Formula & Space group & Theory & Remark & Result & experiment \\
\hline
trigonal H1 Pa1 Rh1 Sb1 & P3m1 & HSE06 & - & calculated minimum direct band gap 0.82 eV; calculated electronic band gap E$_{g}$ with SOC included 0.35 eV; calculated lowest direct energy gap with spin–orbit effects 0.58 eV & - \\
orthorhombic O2 Te1 & Pmc2$_{1}$ & GW (G0W0@r2SCAN) & - & calculated minimum direct band gap 4.75 eV; quasiparticle renormalization factor Z at the VBM 0.76; Z$_{CBM}$ 0.80; calculated electronic band gap E$_{g}$ with SOC included 4.70 eV; calculated lowest direct energy gap with spin–orbit effects 4.71 eV & O2 Te1 (P41212): optical gap 3.69 eV (from a Tauc plot for an indirect gap, at room temperature, by diffuse reflectance, on a powder); O2 Te1 (alpha-O2 Te1 (paratellurite), P41212): smallest direct gap 3.79 eV (powder, diffuse reflectance spectroscopy) \\
monoclinic C$_{10}$H$_{12}$F$_{2}$O$_{2}$S & P2$_{1}$ & HSE06 & - & calculated minimum direct band gap 4.85 eV; calculated electronic band gap E$_{g}$ with SOC included 4.58 eV & - \\
triclinic copper ruthenium fluoride CuRuF$_{6}$ & P$\bar{1}$ & HSE06 & - & calculated minimum direct band gap 2.55 eV & - \\
monoclinic titanium oxide Ti$_{2}$O$_{3}$ & C2/c & r2SCAN+U & - & calculated minimum direct band gap 0.88 eV & - \\
LiHoP4O12 & C2/c & HSE06 & 4f levels left out & calculated minimum direct band gap 8.12 eV & - \\
tetragonal gold gallium selenide AuGaSe$_{2}$ & I$\bar{4}$2d & HSE06 & - & calculated minimum direct band gap 0.06 eV & - \\
monoclinic lithium zinc manganese oxide LiZn$_{2}$Mn$_{3}$O$_{8}$ & C2/m & HSE06 & - & calculated minimum direct band gap 2.36 eV & - \\